First-principles data

Experiment gives unstrained GaAs (F-43m) a thermal conductivity of 45 W/(m K) (300 K) and a thermal conductivity of 0.46 W/(cm K), or 46 W/(m K) (300 K). With DFT-PBEsol, we obtain for GaAs (gallium monoarsenide) (-1.5% uniaxial strain along [001]) an average lattice thermal conductivity at room temperature of 37.05 W/m·K, a κph(300 K) perpendicular to the c axis of 37.11 W/m·K, a c-axis component of the lattice thermal conductivity tensor at room temperature of 36.91 W/m·K and an isotropic average of the lattice thermal conductivity tensor at room temperature in the absence of isotopic disorder of 37.82 W/m·K.
When AlP (F-43m) at ambient pressure is measured, the thermal conductivity is 0.9 W/(cm K) (300 K). With PET-MAD-S 1.6 (machine-learned potential), we obtain for zinc-blende aluminum monophosphide [F-43m] (at 3 GPa) an average lattice thermal conductivity at room temperature of 127.2 W/m·K and an isotropic average of the lattice thermal conductivity tensor at room temperature in the absence of isotopic disorder of 127.2 W/m·K.